Calculated properties

compound & symmetry & case & theory & result & measured \\
\hline
Fr2HgF4 & I4/mmm & - & r²SCAN & conduction-band effective mass 0.53 m_0 & - \\
La5Ni2Sn & I4/mcm & - & r²SCAN & magnetization 0.022 T; spin polarisation at the Fermi level 8 % & - \\
Mg2Pd3O8 & C2/m & - & r²SCAN & formation energy per atom -1.25 eV/atom & - \\
SrIn2Te2Se2 & Cccm & - & r2SCAN+rVV10 & mean atomic volume 32.6 A^3/atom & - \\
FeV2S6 & C2/m & +2% [010] uniaxial strain & optB88-vdW & D(E) averaged from about 0.2 eV below to about 0.2 eV above E_F 0.412 states/eV per atom & - \\
MgAgAs-type ScAuSn & - & 300 K & r²SCAN & ω at 50% κ_ph accumulation 43 1/cm; ω at 90% κ_ph accumulation 92 1/cm & - \\
karrooite (MgTi2O5) & - & - & r2SCAN+rVV10 & incompressibility 181 GPa & bulk modulus = 158 GPa (karrooite (pseudobrookite type), disordered cations, K' fixed at 4, high-pressure X-ray diffraction) \\
Mn2GeS4 & Pnma & 600 K & r²SCAN & ω at 50% κ_ph accumulation 42 1/cm; ω at 90% κ_ph accumulation 96 1/cm & - \\
Bi6RuO12 & P-1 & - & r²SCAN & C44 34.7 GPa; C55 25.2 GPa; C66 28.0 GPa; C14 8.3 GPa; C15 -1.3 GPa; C16 6.8 GPa & - \\
BaSrPtSi & R3m & - & r2SCAN+rVV10 & width of the photon-energy range with hyperbolic dispersion 0.00 eV; average imaginary part of the interband relative permittivity (800–2500 nm) 27 & - \\
RaCoCl4 & I4_1/amd & - & r2SCAN+U+rVV10 & conduction-band effective mass 31.00 m_0 & - \\
Ba3SrV2O8 & Amm2 & - & GGA-PBEsol & mean atomic volume 14.1 A^3/atom & - \\
Na2UNpN4 & P2/m & - & r²SCAN & mean atomic volume 14.9 A^3/atom & - \\
InAs/In0.8125Ga0.1875As0.875P0.125 heterostructure, coherently strained to (001)-oriented In0.81Al0.19As & - & - & HSE06 with spin–orbit coupling & conduction-band edge of In0.8125Ga0.1875As0.875P0.125 above that of InAs 0.0761 eV; valence-band edge of InAs above that of In0.8125Ga0.1875As0.875P0.125 0.0816 eV; calculated bandgap of InAs 0.313 eV; calculated bandgap of In0.8125Ga0.1875As0.875P0.125 0.470 eV & - \\
Y2CuP2O & C2/m & at 300 K & r²SCAN & κ_L ∥ a (within one 100 nm grain) 2.0 W m-1 K-1; lattice thermal conductivity along the b axis within a single 100 nm grain 3.2 W m-1 K-1; intragranular κ_lat along the c axis (grain size 100 nm) 2.0 W m-1 K-1 & - \\
tetragonal YC2 & I4/mmm & Na substituting for Y, 1 in 8 & BEEF-vdW & D(E) averaged from about 0.4 eV below to about 0.4 eV above E_F 0.243 states/eV per atom & - \\
Rb2BaNpO5 & Immm & - & r²SCAN & ΔE_hull 2 meV atom⁻¹; cohesive energy 5.19 eV/atom; ρ 5.97 g/cc; formation enthalpy with spin-orbit coupling -2.762 eV/atom & - \\
CaLaPt4 & F-43m & - & GGA-PBEsol & free-carrier plasma energy averaged over all directions 4.438 eV; ρ_0λ averaged over transport directions 11.31 10⁻¹⁶ Ω m²; ν (Hill average) 0.315; longitudinal sound velocity v_l (polycrystalline) 4.203 km/s; S-wave velocity of the polycrystalline material 2.186 km/s; elastic-constant Debye temperature T_D 273.6 K & - \\
Be2SnSiP4 & I-4 & (121) face & r²SCAN & specific surface energy 1.13 J m-2 & - \\
C2H14CuF8N2O4V2 & P-1 & - & r2SCAN+U+rVV10 & mean atomic volume 8.7 A^3/atom & volume = 9.03 Å³/atom (100 K, diffraction) \\
La6RuAg5 & Cmmm & - & r²SCAN & ρλ product along the least favorable axis 18.0 ×10⁻¹⁶ Ω m² & - \\
Hf4Bi2SbP & P-3m1 & - & r²SCAN & real part ε_1 of the complex permittivity for 633 nm light 3.4; imaginary permittivity ε″ at 633 nm 15 & - \\
MoPt9Sn2 & P4/mmm & - & r²SCAN & mean combined spin moment of each Mo atom and the polarization it induces 1.49 μB & - \\
Y5BTe2 & Pbam & - & r2SCAN+rVV10 & g(E_F) 0.59 per eV per atom & - \\
AgCuCdSiSe4 & I-4 & P on Si's site & r2SCAN with HSE06 band edges & charge-state transition level (+1/0) referenced to the VBM 1.13 eV; charge-state transition level (+1/0) under the CBM 0.24 eV & - \\
LaCuAl6 & P4/mmm & - & r²SCAN & 400–700 nm absorption cross section per volume of a sphere in water in the small-particle limit 9.3 μm²/μm³; 700–1350 nm absorption cross section per volume of a sphere in water in the small-particle limit 4.4 μm²/μm³ & - \\
HfTaW2C4 & Cmmm & - & HSE & mean atomic volume 10.9 A^3/atom & - \\
Sr4MnTiO8 & Cmmm & - & r2SCAN+U & per-axis rms displacement of Sr atoms from equilibrium at 0 K 0.038 Å; per-axis rms displacement of Mn atoms from equilibrium at 0 K 0.034 Å; per-axis rms displacement of Ti atoms from equilibrium at 0 K 0.037 Å; per-axis rms displacement of O atoms from equilibrium at 0 K 0.057 Å & - \\
MgVO3 & Cmcm & (010) face, outermost layer O, subsurface MgV & r²SCAN & E_SS − E_V (filled surface states) 0.34 eV; mean in-plane tensile surface stress -1.1 N/m & - \\
Ba2AuIn4Ga3 & P-4m2 & - & r²SCAN & calculated band gap in the presence of spin-orbit coupling 0.00 eV & - \\
Ca3TeO6 & P2_1/c & O_i defect, growth conditions giving the lowest defect formation energy & r2SCAN with HSE06 band edges & E_form (E_F at midgap) 2.42 eV & - \\
Li2MgBr4 & Cmmm & -0.8% uniaxial strain along [010] & HSE06+BSE & refractive index at 589 nm including excitonic effects 2.029 & - \\